DFT results

At the band alignment in G0W0 (on r2SCAN's bands) level, the (100) ZnGa2O4 spinel surface shows a surface ionisation energy by G0W0 of 8.28 eV and a surface electron affinity by G0W0 at the most stable face of 3.21 eV.
According to r2SCAN+rVV10 with HSE06 band edges, Li on Mg's site in MgHgSn2P4 [I-4] (in the growth that favours it most) has a formation energy with Fermi level at valence band top (charge 0) of 1.15 eV and a formation energy with Fermi level at valence band top (charge -1) of 1.18 eV.
According to GGA-PBEsol, Sc2Rh2Zn [#71] has a lowest optical phonon at the zone centre (negative if imaginary) of 99.52 cm⁻¹, an electron-phonon coupling constant λ of 0.369 and an electrons' mean free path at 300 K of 6.340 nm.
At the HSE06 with spin–orbit coupling level, electrons in SrPtGeO5 [C2/c] shows a Seebeck coefficient at 900 K (doping 1e+18 per cm³) of -644 μV/K, a Seebeck coefficient at 900 K (doping 1e+19 per cm³) of -447 μV/K, a Seebeck coefficient at 900 K (doping 1e+20 per cm³) of -255 μV/K and a Seebeck coefficient at 900 K (doping 1e+21 per cm³) of -105 μV/K.
At the vdW-DF2 level, BaGa2PbO6 [#148] shows a mean electron mass of 0.33 electron masses.
At the r2SCAN+rVV10 shifted to the HSE06 gap level, Ag2ScGaSe4 [I-4] shows a calculated onset above band gap of 0.12 eV, an onset of direct absorption at 10 per μm of 2.89 eV, a direct absorption at 589 nm of 0.00 per μm and an efficiency of an ideal solar cell 0.5 μm thick by direct absorption of 10.3 %.
At the revPBE+D3 level, Li2WO4 [R-3] shows a lattice constant a of 14.369 Å and a lattice constant c of 9.599 Å. In experiments on it, a = 14.376, c = 9.616 Å (powder X-ray diffraction).
At the r²SCAN level, La5Mg4Al [#123] shows a nearest neighbours (La–Al) of 3.30 Å and a nearest neighbours (La–Mg) of 3.43 Å.
According to r2SCAN+rVV10, amorphous 68.2ZrO2-17.6La2O3-14.1SiO2 (mol%) (remark: a learned potential made the glass) has a harmonic heat capacity (500 K) of 0.498 J/(g K) and a harmonic heat capacity (600 K) of 0.515 J/(g K).
At the r²SCAN level, Tb6Ni2Sn [Immm] shows a permittivity at 633 nm (ε1) of -2.2 and a permittivity at 633 nm (ε2) of 18.
According to r2SCAN+rVV10 shifted to the HSE06 gap, AgF2 [#71] has a refractive index at long wavelengths of 1.95, an electronic permittivity of 3.79, a refractive index at 589 nm of 2.12, a birefringence at long wavelengths of 0.728, a birefringence at 589 nm of 1.011 and an onset of direct absorption at 1 per μm of 2.95 eV.
According to PBEsol+DMFT, Zr2Ni4GaSb [P-3m1] has a largest lasting moment of a d shell in the paramagnet of 0.065 μB and a largest instantaneous moment of a d shell of 1.030 μB.
At the r²SCAN level, LaPdPt3B [#191] shows an interband ε2 (3 eV) of 14 and an interband ε2 (5 eV) of 7.0.
According to r2SCANh, Ag8Ge4TeSe4S7 [P1] has a calculated band gap of 1.34 eV.
According to HSE, the complex formed by chlorine on the sulfur site and sodium on the zinc site (Cl_{S}–Na_{Zn}) in zinc-blende ZnS has a binding energy (positive if they attract) (Cl_S(+1) + Na_Zn(-1) → Cl_S–Na_Zn(0)) of 0.92 eV.
According to MS1, CaCdOSe [P63mc] has an energy of formation of -1.69 eV per atom.